First-principles data

We ran HSE06 on AcScNpO6 (P-31c) and found that its calculated least direct gap is 3.90 eV.
We ran HSE06 on CsBiZnTe3 (Cmcm) and found that its calculated least direct gap is 1.14 eV, its calculated band gap with spin-orbit coupling is 0.47 eV and its calculated least direct gap with spin-orbit coupling is 0.64 eV.
When Ba4Zn3F14 (P-62m) is calculated with HSE06, the calculated least direct gap is 7.46 eV and the calculated band gap with spin-orbit coupling is 7.41 eV.
When Cs2HfCl6 (Fm-3m) is calculated with HSE06, the calculated least direct gap is 5.53 eV, the calculated band gap with spin-orbit coupling is 5.44 eV and the calculated least direct gap with spin-orbit coupling is 5.44 eV. As measured, it has an optical gap of 5.6 eV (powder, photoluminescence excitation maximum of the intrinsic 375 nm emission).
When MgPdF6 (R-3) is calculated with GW (G0W0@r2SCAN), the calculated least direct gap is 5.71 eV, the quasiparticle weight at valence top is 0.75, the quasiparticle weight at conduction bottom is 0.77, the calculated band gap with spin-orbit coupling is 5.70 eV and the calculated least direct gap with spin-orbit coupling is 5.70 eV.
We ran HSE06 on BiAl2Te4 (I4/m) and found that its calculated least direct gap is 1.35 eV.
When UV2O8 (Pnma) is calculated with HSE06, the calculated least direct gap is 3.92 eV, the calculated band gap with spin-orbit coupling is 3.83 eV and the calculated least direct gap with spin-orbit coupling is 3.83 eV.